| Compound | Symmetry | Case | Functional | Remark | Result | experiment |
|---|---|---|---|---|---|---|
| ScPd12Bi3 intermetallic | #123 | - | r2SCAN | - | interband part of Im ε(ω) at a photon energy of 0.5 eV 61; interband part of Im ε(ω) at a photon energy of 0.75 eV 50; interband part of Im ε(ω) at a photon energy of 1 eV 37; interband part of Im ε(ω) at a photon energy of 1.25 eV 31; interband part of Im ε(ω) at a photon energy of 1.5 eV 28; interband part of Im ε(ω) at a photon energy of 2 eV 34 | - |
| La4NiIn | P21/m | - | r2SCAN | - | Drude plasma frequency 2.09 eV; rms band velocity at the Fermi level 2.45 ×10⁵ m/s; λ × ρ_0 30.0 ×10⁻¹⁶ Ω m²; minimum plasma frequency 1.84 eV; largest intraband plasma frequency 2.34 eV; product of resistivity and electron mean free path along the most favourable axis 25.6 ×10⁻¹⁶ Ω m² | - |
| Cd2CuO8P2 | #2 | - | r2SCAN | - | C45 -5.3 GPa; C46 -0.1 GPa; C56 -7.9 GPa | - |
| ytterbium palladium silicide YbPd2Si | #62 | - | r2SCAN | - | DOS at the Fermi level 1.39 per eV per atom | - |
| Cl2CoO8 | #148 | - | r²SCAN+rVV10 | - | molecular-field ordering temperature 7.4 K; Weiss temperature θ_W 7.4 K | - |
| glassy Hf28.1Mg5.7La1.8O64.5 | - | - | r²SCAN+rVV10 | a learned potential made the glass; this method failed its lab check; its conductivities tend to be low | Allen–Feldman thermal conductivity κ_AF at T = 100 K 0.401 W/m·K; Allen–Feldman thermal conductivity κ_AF at T = 150 K 0.558 W/m·K; Allen–Feldman thermal conductivity κ_AF at T = 200 K 0.679 W/m·K; Allen–Feldman thermal conductivity κ_AF at T = 250 K 0.766 W/m·K; Allen–Feldman thermal conductivity κ_AF at T = 400 K 0.907 W/m·K; Allen–Feldman thermal conductivity κ_AF at T = 500 K 0.950 W/m·K | - |
| Hf3TaGa2 intermetallic | #42 | - | r2SCAN | - | mean imaginary dielectric constant ε₂ due to interband transitions at wavelengths of 800 to 2500 nm 29 | - |
| H as an interstitial at the interface of CoSi2(001) on Si0.5Ge0.5(001) | - | 1.62×10¹⁴ per cm² | r2SCAN | a nearly equal site gives another shift; an idealized interface; this method failed its lab check | electron injection barrier at the contact 0.51 eV; Schottky barrier height for holes 0.09 eV | - |
| CN2Zn | #122 | n-type conduction | HSE06 + SOC | - | Seebeck coefficient S at T = 900 K and doping concentration 1e+18 cm⁻³ -606 μV K⁻¹; Seebeck coefficient S at T = 900 K and doping concentration 1e+19 cm⁻³ -408 μV K⁻¹; Seebeck coefficient S at T = 900 K and doping concentration 1e+20 cm⁻³ -218 μV K⁻¹; Seebeck coefficient S at T = 900 K and doping concentration 1e+21 cm⁻³ -80 μV K⁻¹ | - |
| AsCuO4Pb | #2 | - | r2SCAN | - | C24 -2.3 GPa; C25 1.1 GPa; C26 -11.6 GPa; C34 -16.6 GPa; C35 22.9 GPa; C36 -0.4 GPa | - |
| gold thallium antimonide AuTlSb | #33 | - | r²SCAN+rVV10 | - | average volume per atom 26.2 Å³/atom | - |
| LaAg3Ga intermetallic | #8 | - | r2SCAN | - | C44 4.6 GPa; C55 31.9 GPa; C66 38.5 GPa; C15 -7.4 GPa; C25 6.5 GPa; C35 16.9 GPa | - |
| indium gallium aluminum selenide InGaAl4Se6 | #8 | - | r²SCAN+D3(BJ) | - | heat of formation -0.75 eV/atom | - |
| La2YCoSn | P4/mmm | - | r2SCAN | - | average atomic basin volume of lanthanum from Bader analysis 25.5 Å^3; average atomic basin volume of yttrium from Bader analysis 19.0 Å^3; average atomic basin volume of cobalt from Bader analysis 21.1 Å^3; average atomic basin volume of tin from Bader analysis 50.4 Å^3 | - |
| magnesium nickel tungsten oxide MgNiW2O8 | #1 | at 600 K | r²SCAN+U | - | phonon frequency at 50% of cumulative κ_lat (grain size 100 nm) 68 1/cm; phonon frequency at 90% of cumulative κ_lat (grain size 100 nm) 308 1/cm | - |
| tantalum nickel boride TaNiB | #63 | - | r2SCAN | - | average Bader charge of Ta 1.47 e; average Bader charge of Ni -0.46 e; average Bader charge of B -1.01 e | - |
| tetragonal Mo5Si3 | - | - | r²SCAN-L | - | heat of formation -0.33 eV/atom | formation enthalpy = -285 kJ/mol (298 K) |
| Pt2Si (100) (I4/mmm)/InAs (100) (F-43m) interface | - | - | r²SCAN+rVV10 | - | minimum interfacial distance 2.36 Å; interface dipole 0.57 eV | - |
| Ge3P4 | #215 | - | r2SCAN | - | r2SCAN phonon thermal conductivity in the a direction at 300 K from Boltzmann transport theory 24.62 W/m·K; r2SCAN lattice thermal conductivity κ_L in the b direction at 300 K from the phonon Boltzmann equation 24.62 W/m·K; c-axis phonon thermal conductivity κ_ph at T = 300 K (Boltzmann transport equation, r²SCAN meta-GGA) 24.62 W/m·K; phonon MFP at 50% of cumulative κ_L at 300 K from the Boltzmann transport equation with r2SCAN 102.7 nm; mean κ_lat at 300 K with no phonon–isotope scattering (r2SCAN phonon BTE) 29.89 W/m·K; r2SCAN BTE 4ph share of heat-carrying phonon scattering at T = 300 K 6.9 % | - |
| Fm-3m ZrN(100) on P4mm BaTiO3(100) | - | - | r²SCAN+rVV10 | - | minimum interfacial distance 2.08 Å; interface dipole -2.14 eV | - |
| barium germanide BaGe2 | #62 | (100) facet, Ba termination above Ge | r2SCAN | - | surface formation energy 0.51 J m-2 | - |
| B2 MgY | #221 | - | HSE06 | - | heat of formation -0.15 eV/atom | formation enthalpy = -25.2 kJ/mol (powder) |
| Cs2O7P2Rb2 | #12 | - | r²SCAN shifted to the HSE06 gap | - | E_onset (direct absorption, α = 1/μm) 7.52 eV; theoretical absorption onset relative to the band gap 1.20 eV; E_onset (direct absorption, α = 10/μm) 7.99 eV; α_direct at λ = 589 nm 0.00 per μm; ideal solar cell efficiency η (thickness L = 0.5 μm, direct absorption) 0.0 % | - |
| CaLa5In6 intermetallic | #65 | - | r2SCAN | - | C11 93.0 GPa; C12 9.7 GPa; C13 43.8 GPa; C22 95.3 GPa; C23 41.7 GPa; C33 60.9 GPa | - |